Computed values

Within r2SCAN meta-GGA, YbAlO3 (Pnma) is found to have a normalized volume derivative of the magnetic moment, (V/M)(dM/dV) of 0.01 and a bulk modulus −V(∂P/∂V) of 217 GPa. Within r²SCAN+rVV10, a (100)-oriented KC6HO4Cl2·2H2O surface (P21/c) (outermost layer half a layer of H, subsurface O) is found to have an outward shift δz of outer H atoms with respect to mid-slab of -0.23 Å. ZnP2O6 (Cc) was studied in r2SCAN meta-GGA, where its valence-band separation Ev1 − Ev2 equals 0.00 eV. Within GGA-PBEsol, HgZnPb2As4 (I-4) is found to have a formation energy per atom of 0.08 eV/atom. a (001)-oriented chalcopyrite CuInTe2 surface (outermost layer half a layer of Te, subsurface CuIn) was studied in r²SCAN+rVV10, where its mean of the two principal surface stresses (tension positive) equals 0.7 N/m. Within HSE06 hybrid DFT, MgScCu2 (Fm-3m) (-2% biaxial strain in the (111) plane) is found to have a softest optical mode frequency at q = 0 (negative if unstable) of 86.15 cm⁻¹. Zr2Co2In (P4/mbm) was studied in r2SCAN meta-GGA, where its upper limit of the phonon spectrum equals 263 cm⁻¹, its average phonon wavenumber equals 156 cm⁻¹, its Debye temperature from the first moment of the phonon density of states equals 299 K, its largest phonon DOS gap equals 38 cm⁻¹, its phonon zero-point energy EZP equals 29.0 meV/atom and its specific heat at constant volume at 298 K equals 0.286 kJ/(kg K). Ti4P3 (I-43d) was studied in r2SCAN meta-GGA, where its CIELAB lightness equals 75, its color coordinate a* equals 5, its b* equals 9 and its C* value in CIELAB color space equals 10. Within HSE06 hybrid DFT, Ag5(BF4)F4 (I-4) is found to have an ion-clamped dielectric constant of 2.68, an index of refraction (n) of 1.64, a birefringence of 0.013, a reflectivity below the band gap of 0.058 and an electronic polarizability volume of 17.6 Å³ per formula unit. Within r2SCAN meta-GGA, Ti2FeRh (P4/mmm) is found to have a bare Drude plasma energy of 4.36 eV, a smallest principal Drude plasma energy ħω_p of 4.21 eV, an energy of the lowest plasmon mode of 13.00 eV, a solar absorptivity of the opaque material of 43 %, a visible light transmittance of a 10 nm film of 23 % and a spectral extent of optical hyperbolicity of 0.00 eV. Within r2SCAN meta-GGA, Au2Ga (Pnma) is found to have a V/N of 18.3 Å³/atom. In experiments on Au2Ga (Cmc21), the volume is 16.81 Å³/atom (diffraction). La3Pt2Si4 (C2/m) was studied in r2SCAN meta-GGA, where its bare Drude plasma energy equals 2.74 eV, its smallest principal Drude plasma energy ħω_p equals 2.08 eV, its energy of the lowest plasmon mode equals 14.25 eV, its solar absorptivity of the opaque material equals 50 %, its visible light transmittance of a 10 nm film equals 37 % and its spectral extent of optical hyperbolicity equals 0.00 eV. NiPd3S4 (P42/m) (T/K = 300) was studied in r2SCAN meta-GGA, where its 100 × F_cubic/F_harmonic at classical thermal displacements equals 15, its 100 × τ_4ph⁻¹/τ_total⁻¹ for heat-carrying modes equals 12 and its tunnelling contribution as a percentage of thermal conductivity equals 1. LaPdAuZn (R3m) was studied in GGA-PBEsol, where its bulk modulus equals 91 GPa. Within RPA@r²SCAN, Zr6C (P-31m) (remark: doubtful: it includes the strain energy of another functional's geometry) is found to have a formation energy per atom of -0.24 eV/atom. RuNiPt4 (Amm2) was studied in HISS, where its calculated band gap equals 0.00 eV. PbTiO3 (P21/m) was studied in r2SCAN meta-GGA (remark: without LO-TO splitting), where its highest phonon wavenumber at q = 0 (without LO–TO splitting) equals 803 cm⁻¹. Experimentally, PbTiO3 (tetragonal, P4mm) has a highest zone-centre phonon of 794 cm⁻¹ (single crystal, A1(LO3) mode, Raman). Within r2SCAN meta-GGA, filled skutterudite NdOs4Sb12 is found to have a Nd 5d contribution to N(EF) in states per eV per Nd atom of 0.16, an Os 5d contribution to N(EF) in states per eV per Os atom of 0.90, a Sb 5s contribution to N(EF) in states per eV per Sb atom of 0.012 and a Sb 5p contribution to N(EF) in states per eV per Sb atom of 0.47. Tl2HfW3O12 (R-3m) was studied in r2SCAN meta-GGA, where its conduction-band effective mass parallel to the ab plane equals 1.0 m_0. Within r2SCAN meta-GGA, In3AsP2 (Cc) (remark: signs depend on the cell's orientation) is found to have a second harmonic generation (SHG) coefficient d33 of -121 pm/V, a second harmonic generation (SHG) coefficient d12 of -84.9 pm/V, a second harmonic generation (SHG) coefficient d11 of 84.8 pm/V, a second harmonic generation (SHG) coefficient d32 of 60.6 pm/V, a second harmonic generation (SHG) coefficient d31 of 60.5 pm/V and a second harmonic generation (SHG) coefficient d13 of -0.30 pm/V. Within r²SCAN with HSE06 band edges, B replacing Si (BSi) in ABW-type RbAlSiO4 (remark: further charges may be stable) is found to have a zero-phonon transition energy for electron capture by the q = 0 defect of 3.45 eV, a Franck–Condon relaxation energy on electron trapping by the 0 charge state of 1.40 eV, an average phonon energy ⟨ħω⟩ for electron trapping at a defect of charge 0 of 90 meV, a classical activation energy for non-radiative electron capture by a centre of charge 0 of 0.75 eV, a luminescence peak if a centre of charge 0 captures an electron radiatively of 2.05 eV and an emission linewidth at 300 K for electron capture by the 0 charge state of 0.86 eV. Sr2BiSbO6 (C2/m) was studied in r²SCAN shifted to the HSE06 gap with spin–orbit coupling, where its photon energy at which the direct absorption coefficient reaches 1 μm⁻¹ equals 3.74 eV, its calculated optical absorption onset relative to Eg equals 0.85 eV, its photon energy at which the direct absorption coefficient reaches 10 μm⁻¹ equals 3.77 eV, its direct-transition absorption coefficient α(589 nm) equals 0.00 per μm and its maximum theoretical PV efficiency for a 0.5-micrometer-thick absorber (direct absorption only) equals 0.3 %. NaYSn2Cl8 (P2/m) was studied in r²SCAN+rVV10, where its electron effective mass equals 0.86 m_0. Within r²SCAN+rVV10, HgIBr (Cmc21) is found to have an electron effective mass mn* (density of states) of 0.41 m_0, a conduction band effective density of states Nc at 300 K of 6.7e+18 cm⁻³, an energy offset of the second conduction band from the first of 0.98 eV, an effective mass of holes of 1.6 m_0, a hole density-of-states effective mass of 3.1 m_0 and a hole effective density of states (Nv) at 300 K of 1.4e+20 cm⁻³.